{"compound": "melt-quenched amorphous bismuth gallium lead oxide (Ga/(Bi+Ga+Pb) = 0.22, Pb/(Bi+Ga+Pb) = 0.1)", "method": "r2SCAN+rVV10", "remark": "a learned potential made the glass; this method failed its lab check; its conductivities tend to be low", "diffuson thermal conductivity (Allen-Feldman) at 300 K [W m⁻¹ K⁻¹]": 0.433, "thermal diffusivity at 300 K [mm²/s]": 0.223}
{"compound": "BiCuOTe", "space_group": "P4/nmm", "method": "r2SCAN", "B0 [GPa]": 75}
{"compound": "TiNiPd2Pt2", "space_group": "Pmc2_1", "method": "r2SCAN", "dNN(Ti–Pt) [angstrom]": 2.53, "dNN(Ni–Pt) [angstrom]": 2.60, "dNN(Ni–Pd) [angstrom]": 2.64, "dNN(Ti–Pd) [angstrom]": 2.68}
{"compound": "HfPdZn2", "space_group": "F-43m", "method": "r2SCAN", "interband ε2 averaged over 800–2500 nm": 31}
{"compound": "GaAl2As3", "space_group": "Cc", "system": "point defect Si_Al, at (0.0, 0.25, 0.5), Wyckoff 4a", "method": "HSE06", "ε(+/0) − Ev [eV]": 2.04, "Ec − ε(+/0) [eV]": 0.04}
{"compound": "Cd3Te2S", "space_group": "Imm2", "method": "r2SCAN+rVV10", "particle flatness (Wulff model)": 1.09}
{"compound": "SrCa2Te3", "space_group": "P-3m1", "system": "holes", "method": "r2SCAN with spin–orbit coupling", "Seebeck coefficient at 600 K and a carrier concentration of 1e+18 cm⁻³ [uV/K]": 544, "Seebeck coefficient at 600 K and a carrier concentration of 1e+19 cm⁻³ [uV/K]": 348, "Seebeck coefficient at 600 K and a carrier concentration of 1e+20 cm⁻³ [uV/K]": 165}
{"compound": "Ca4Bi3", "space_group": "I-43d", "method": "r2SCAN+rVV10", "PDOS(EF) of calcium 3d orbitals per eV per atom of Ca": 0.32, "PDOS(EF) of bismuth 6s orbitals per eV per atom of Bi": 0.005, "PDOS(EF) of bismuth 6p orbitals per eV per atom of Bi": 1.18}
{"compound": "TiNi5Cu2", "space_group": "I4/mmm", "method": "r2SCAN+rVV10", "V/N [Å³/atom]": 11.0}
{"compound": "PdTeI2", "space_group": "P21/m", "system": "+2.25% shear strain between [100] and [010]", "method": "LDA", "remark": "doubtful: this method may have relaxed the cell to another structure than the given one", "computed bandgap energy [eV]": 0.00}
{"compound": "Hf2ZnN", "space_group": "R-3m", "system": "+2.4% biaxial (0001) strain at constant perpendicular cell length", "method": "PBEsol", "N(E) within ~0.2 eV of EF [states/eV per atom]": 0.399, "strain-induced change in total energy [meV atom⁻¹]": 19.02, "average in-plane normal stress (+ tensile, − compressive) [GPa]": 8.038}
{"compound": "BaCa2Te3", "space_group": "P-3m1", "system": "(10-11) surface, ending in half a plane of Ba over Te", "method": "r2SCAN+rVV10", "displacement of surface barium atoms away from the middle of the slab [angstrom]": 0.16}
{"compound": "Ca2Mg3Pd4", "space_group": "Cmce", "method": "r2SCAN", "R(450 nm) [%]": 51, "R(550 nm) [%]": 61, "R(633 nm) [%]": 66, "R(650 nm) [%]": 67}
{"compound": "Y2NiIn8", "space_group": "P4/mmm", "method": "r2SCAN", "superconducting gap Δ [meV]": 0.016, "London penetration length [nm]": 47, "ξ [nm]": 7100, "electronic specific heat coefficient γ including electron-phonon enhancement [mJ/(K² mol of formula units)]": 14, "D(EF) including both spins [per eV per atom]": 0.40, "Drude plasma energy [eV]": 4.9}
{"compound": "LiCa3OsO6", "space_group": "R-3c", "experiment": "ordered moment 2.2 μB (for Os, neutron powder diffraction)", "method": "HSE06", "largest atom-resolved magnetic moment [μ_B]": 1.39, "Js [T]": 0.00, "energy by which FM order is favored over the best competing order [meV per magnetic atom]": -28}
{"compound": "Mn(PO4)F", "space_group": "P-1", "method": "r2SCAN+U", "mean on-site interatomic force constant (IFC) for Mn [N/m]": 488, "mean on-site interatomic force constant (IFC) for P [N/m]": 912, "mean on-site interatomic force constant (IFC) for O [N/m]": 352, "mean on-site interatomic force constant (IFC) for F [N/m]": 153}
{"compound": "Bi4As2Se3", "space_group": "P-3m1", "method": "HSE06+D3", "V/N [Å³/atom]": 27.8}
{"compound": "Ta3Nb4", "space_group": "I4/mmm", "system": "(110)-plane biaxial strain: +1.5%", "method": "r2SCAN+D3(BJ)", "computed bandgap energy [eV]": 0.00}
{"compound": "Al4P3As", "space_group": "I-42m", "method": "PET-OMat-S (machine-learned potential)", "min. optical phonon freq. at Γ (imag. as negative) [1/cm]": 124.5, "average κL at 300 K [W m⁻¹ K⁻¹]": 40.72, "basal-plane (⊥ c) lattice thermal conductivity at T = 300 K [W m⁻¹ K⁻¹]": 42.08, "lattice contribution to the c-axis thermal conductivity at 300 K [W m⁻¹ K⁻¹]": 38.00, "Tr(κL)/3 at 300 K with zero isotopic mass variance [W m⁻¹ K⁻¹]": 40.72}
{"compound": "rutile SnO2", "system": "In_Sn–Zn_Sn pair", "method": "PBE0", "remark": "the host may rearrange around In_Sn–Zn_Sn(0); the host may rearrange around In_Sn–Zn_Sn(-1)", "ε(0/-) − Ev [eV]": 1.74}
{"compound": "Tl3CaNi2F9", "space_group": "P-3m1", "method": "r2SCAN+U", "net spin moment [μB per atom]": 0.00}
{"compound": "β-TaNO", "space_group": "P2_1/c", "system": "pressure: 5 GPa", "experiment": "TaNO (P21/c) at ambient pressure: smallest direct gap 2.67 eV (powder, optical)", "method": "r2SCAN", "computed direct band gap [eV]": 2.561}
{"compound": "hcp Sc", "space_group": "P6_3/mmc", "experiment": "bulk modulus 57 GPa (293 K, adiabatic)", "method": "PBE+D3", "B0 [GPa]": 58}
{"compound": "MgIr3", "space_group": "Cmmm", "method": "r2SCAN", "⟨q_Bader⟩(Mg) [e]": 1.63, "⟨q_Bader⟩(Ir) [e]": -0.54}